DFT results

1. rock-salt yttrium(III) nitride: PBE0 cell volume per atom 14.6 Å^3/atom; vs experiment: volume 14.65 Å³/atom (diffraction)
2. Ca2CuNiSi4 (space group Imm2): r²SCAN cell volume per atom 17.7 Å^3/atom
3. W6O15N (space group Pm): PBEsol cell volume per atom 13.3 Å^3/atom
4. Zn3CuRh2 (space group Cmmm): r²SCAN cell volume per atom 13.1 Å^3/atom
5. AuYBaTe3 (space group C2/m): r2SCAN+rVV10 cell volume per atom 32.6 Å^3/atom
6. PtMn3Sb2 (space group P-4m2): r²SCAN cell volume per atom 19.7 Å^3/atom
7. NpHgSrI6 (space group P312): r2SCAN+rVV10 cell volume per atom 46.3 Å^3/atom
8. Sn4Se3Te (space group Pmmm): PBEsol cell volume per atom 27.5 Å^3/atom